{"compound": "scheelite-type calcium wolframate", "expt.": "static permittivity 10 (ceramic, microwave frequency)", "method": "r2SCAN+rVV10", "static dielectric constant": 10.4}
{"compound": "orthorhombic Ag₂CdGeTe₂Se₂", "space_group": "#42", "system": "electrons as charge carriers", "method": "r2SCAN with spin–orbit coupling", "remark": "The undoped crystal's own electrons and holes change the coefficient by 10 μV/K or more up to 10¹⁸ per cm³ at 300 K, up to 10¹⁹ at 600 K and up to 10¹⁹ at 900 K, and the second set's often at heavier doping and lower temperature too. Those values hang on the gap, and on giving electrons and holes the same relaxation time. r2SCAN usually makes a gap too narrow. HSE06 gives these bands a gap of 0.41 eV", "Seebeck coefficient at 300 K (doping 1e+18 per cm³) [μV/K]": -81, "Seebeck coefficient at 300 K (doping 1e+19 per cm³) [μV/K]": -60, "Seebeck coefficient at 300 K (doping 1e+20 per cm³) [μV/K]": -46}
{"compound": "monoclinic Sr₂Bi₂O₂Se₃", "space_group": "#12", "system": "O_Se, Wyckoff 4i, x = 0.37, y = 0, z = 0.29, growth conditions giving the defect its lowest formation energy", "method": "r2SCAN with HSE06 band edges", "remark": "further charges may be stable", "formation energy with Fermi level at valence band top (charge +2) [eV]": 0.54, "formation energy with Fermi level at valence band top (charge -1) [eV]": 2.06, "formation energy with Fermi level at valence band top (charge -2) [eV]": 3.16}
{"compound": "monoclinic TlYNbO₂", "space_group": "#8", "method": "DFT-r2SCAN", "magnetic moment [μB/atom]": 0.00}
{"compound": "MgAlB14", "space_group": "Imma", "system": "at 600 K", "method": "DFT-r2SCAN", "remark": "metallic, and in good metals electrons carry most of the heat; the lattice part leaves out scattering by electrons, so may be too high", "lattice thermal conductivity [W/(m K)]": 6.2, "isotopically pure lattice thermal conductivity [W/(m K)]": 6.6, "lattice thermal conductivity in 100 nm grains [W/(m K)]": 5.4, "lattice thermal diffusivity [mm²/s]": 1.4, "isochoric heat capacity [MJ/(m³ K)]": 4.39, "heat capacity weighted anharmonic linewidth percent of frequency": 1.8}
{"compound": "orthorhombic Ag₂SnTe₂S", "space_group": "#36", "method": "r2SCAN+rVV10", "mean on site force constant (Ag) [N/m]": 49, "mean on site force constant (Sn) [N/m]": 155, "mean on site force constant (Te) [N/m]": 105, "mean on site force constant (S) [N/m]": 104}
{"compound": "hexagonal titanium(IV) carbide", "space_group": "#194", "system": "at 4 gigapascals", "expt.": "TiC (Fm-3m) at ambient pressure: volume 10.13 Å³/atom (diffraction)", "method": "GFN1-xTB (tight binding)", "volume [Å³/atom]": 10.3}
{"compound": "Mn2Co4SiAs", "space_group": "P4/mmm", "method": "DFT-r2SCAN", "largest atomic moment [μB]": 3.35, "magnetisation [T]": 1.42, "size of the spin polarisation at Fermi level [%]": 100, "lead of parallel spins over the best other order [meV per magnetic atom]": 208}
{"compound": "PdP2", "space_group": "C2/c", "method": "r2SCAN with spin–orbit coupling", "remark": "The undoped crystal's own electrons and holes change the coefficient by 10 μV/K or more up to 10¹⁸ per cm³ at 600 K and up to 10¹⁹ at 900 K, and the second set's often at heavier doping and lower temperature too. Those values, of which some even have their sign reversed, hang on the gap, and on giving electrons and holes the same relaxation time. r2SCAN usually makes a gap too narrow. HSE06 gives these bands a gap of 0.99 eV", "undoped carriers of each sign (300 K) [per cm³]": 7.3e+14, "undoped carriers of each sign (600 K) [per cm³]": 5.2e+17, "undoped carriers of each sign (900 K) [per cm³]": 6.7e+18}
{"compound": "orthorhombic La₃Mg₅", "space_group": "#65", "method": "DFT-r2SCAN", "plasma frequency [eV]": 2.50, "rms Fermi velocity [×10⁵ m/s]": 2.95, "resistivity times mean free path [×10⁻¹⁶ Ω m²]": 25.0, "lowest plasma frequency [eV]": 2.05, "highest plasma frequency [eV]": 3.10, "resistivity times mean free path along best axis [×10⁻¹⁶ Ω m²]": 17.1}
{"compound": "monoclinic BaInTaO₅", "space_group": "#15", "system": "holes in the valence band", "method": "r2SCAN with spin–orbit coupling", "highest power factor over relaxation time (300 K) [×10¹⁰ W/(m K² s)]": 11, "highest power factor over relaxation time (600 K) [×10¹⁰ W/(m K² s)]": 17, "highest power factor over relaxation time (900 K) [×10¹⁰ W/(m K² s)]": 19}
{"compound": "tetragonal TiVMn₂", "space_group": "#123", "method": "DFT-r2SCAN", "plasma frequency [eV]": 4.66, "rms Fermi velocity [×10⁵ m/s]": 4.14, "resistivity times mean free path [×10⁻¹⁶ Ω m²]": 10.3, "lowest plasma frequency [eV]": 4.54, "highest plasma frequency [eV]": 4.72, "resistivity times mean free path along best axis [×10⁻¹⁶ Ω m²]": 10.0}
{"compound": "monoclinic TlNpS₂F", "space_group": "#11", "method": "r2SCAN+rVV10", "energy above hull [meV/atom]": 101, "cohesive energy [eV/atom]": 4.79, "density [g/cm³]": 6.76}
{"compound": "monoclinic ZnV₃O₈", "space_group": "#8", "method": "r2SCAN+U", "nearest neighbours (V–O) [Å]": 1.61, "nearest neighbours (Zn–O) [Å]": 1.96}
{"compound": "trigonal RhCu₂", "space_group": "#164", "method": "PET-MAD-S 1.6 (machine-learned potential)", "volume [Å³/atom]": 12.4}
{"compound": "tetragonal Cs₂SrSnTe₄", "space_group": "#121", "system": "at the lattice parameters of Rb₂SrSnTe₄", "method": "DFT-PBEsol", "computed band gap [eV]": 0.92}